Simulation summary

OFR2 run on L12 Ni3Sn, +3% biaxial strain in the (001) plane finished: volume = 13 Å³/atom; vs experimental value: unstrained Ni3Sn (Pm-3m): volume = 13.03 Å³/atom (diffraction)
HSE06 run on double perovskite Sr2MgUO6 finished: calculated band gap = 4.0 eV
r2SCAN run on cubic barium copper tin oxide Ba4Cu3SnO9 (Pm-3n, #223), at 600 K finished: lattice thermal conductivity = 1.9 W/(m K), isotopically pure lattice thermal conductivity = 1.9 W/(m K), lattice thermal conductivity in 100 nm grains = 1.7 W/(m K), lattice thermal diffusivity = 0.72 mm²/s, isochoric heat capacity = 2.66 MJ/(m³ K), heat capacity weighted anharmonic linewidth percent of frequency = 6.0
SCAN run on trigonal Hf4SnSe8Te2 (P3m1, #156) finished: density of states within about 0.4 eV of the Fermi level = 0.134 states/eV per atom
MACE-MPA-0 (machine-learned potential) run on rhombohedral intermetallic Fe3Cu4 (R3, #146) finished: formation energy = 0.2 eV/atom
r2SCAN+rVV10 run on rhombohedral bismuth arsenide Bi4As3 (R-3m, #166) finished: colour CIELAB (L*) = 94, colour CIELAB (a*) = 0.00, colour CIELAB (b*) = 0.00, colour CIELAB (C*) = 0.00
HSE06 run on monoclinic Cd5BeS3Te3 (Cm, #8) finished: formation energy = -0.6 eV/atom
r2SCAN run on V2NiPd (P4/mmm) finished: reflectance (450 nm) = 60 %, reflectance (550 nm) = 57 %, reflectance (633 nm) = 58 %, reflectance (650 nm) = 59 %
PBEsol run on tetragonal beryllium oxide (BeO) (P42/mnm, #136), +2.4% biaxial strain in the (100) plane finished: volume = 7 Å³/atom; vs experimental value: unstrained BeO (P42/mnm): volume = 6.97 Å³/atom (diffraction)
r2SCAN run on monoclinic intermetallic Ba8PtAgAu2 (P2/m, #10) finished: plasma frequency = 1.98 eV, rms Fermi velocity = 3.02 ×10⁵ m/s, resistivity times mean free path = 41.8 ×10⁻¹⁶ Ω m², lowest plasma frequency = 1.76 eV, highest plasma frequency = 2.16 eV, resistivity times mean free path along best axis = 34.8 ×10⁻¹⁶ Ω m²
r2SCAN run on orthorhombic palladium copper telluride Pd4CuTe (Cmcm, #63) finished: electrons per atom (filled shells, Pd 4d) = 9.4, band centre from the Fermi level (filled shells, Pd 4d) = -2.81 eV, electrons per atom (filled shells, Cu 3d) = 9.8, band centre from the Fermi level (filled shells, Cu 3d) = -2.10 eV, electrons per atom (filled shells, Te 5s) = 1.7, band centre from the Fermi level (filled shells, Te 5s) = -12.56 eV
r2SCAN run on orthorhombic barium orthogermanate (Ba2GeO4) (Pnma, #62), at 300 K finished: cubic forces at classical thermal displacements percent of harmonic = 18, four phonon percent of heat carrying phonons scattering = 8, tunnelling percent of conductivity = 17
r2SCAN+rVV10 with HSE06 band edges run on MoSSe on Mo0.75W0.25Te2 finished: electron barrier from the lower sheet into the upper = 0.055 eV
r2SCAN+rVV10 with HSE06 band edges run on rhombohedral HgIn4P4S (R3m, #160), mercury antisite on the indium site (HgIn), site 3a at 0 0 0.6, in the growth that favours it most finished: formation energy with Fermi level at valence band top (charge +1) = 1.70 eV, formation energy with Fermi level at valence band top (charge 0) = 1.41 eV, formation energy with Fermi level at valence band top (charge -1) = 1.45 eV
r2SCAN run on rhombohedral intermetallic YSc2Cu2Ga2 (R-3m, #166) finished: width of hyperbolic range = 0.00 eV, mean interband ε2 from 800 to 2500 nm = 32
r2SCAN+D4 run on YAB (YAl3(BO3)4) (R32) finished: elastic constant C33 = 278 GPa, elastic constant C44 = 76.8 GPa, elastic constant C66 = 104 GPa; vs experimental value: C33 = 270.9 GPa (295 K, ultrasonic pulse-echo), C44 = 74.9 GPa (295 K, ultrasonic pulse-echo)